DFT results

Compound	Symmetry	Case	Method	Remark	Result	experiment
HfZrO4 (hafnium zirconium oxide)	Pc	neutral O vacancy (VO) (site 1 of 4), 24-site supercell, all Δμ = 0 relative to the elemental phases	DFT-PBE	-	energy of formation 6.2 eV	-
Br2 Ca6 I1 N3	P-3m1	-	r2SCANh	-	calculated bandgap energy 3.4 eV	-
anatase TiO2	I41/amd	-3% equibiaxial strain in (110)	GFN1-xTB (tight binding)	doubtful	conduction-band effective mass 1.00 m_0	unstrained TiO2 (anatase, I41/amd): electron mass 1 m_e (smallest effective mass, slightly oxygen-deficient)
FeV2S4 (iron vanadium sulfide)	C2/m	double counting: fixed, kelvin: 600	PBEsol+DMFT at 600 K with a fixed double counting	-	magnetic-ion share of the DMFT DOS at the gap edge where that share is smaller (0 if gapless or if a wide band sets the gap) 0.0 %	-
Ba3GeTeS4	R3m	-	DFT (r2SCAN)	-	calculated density 4.24 g/cm3; E_hull (compound itself excluded from the hull) 90 meV per atom; cohesive energy Ec 4.38 eV atom⁻¹	-
EuClF	Pnma	-	DFT (r2SCAN)	-	calculated density 5.97 g/cm3; E_hull (compound itself excluded from the hull) 36 meV per atom; cohesive energy Ec 4.92 eV atom⁻¹	-
Na2PbO3	C2/c	-	DFT (r2SCAN)	-	G-modulus 55.7 GPa; elastic modulus 137 GPa	-
ilmenite TiSnO3	-	-	r2SCAN+rVV10	-	compression modulus 44 GPa	bulk modulus 23 GPa (synchrotron powder diffraction in a diamond anvil cell to 19 GPa)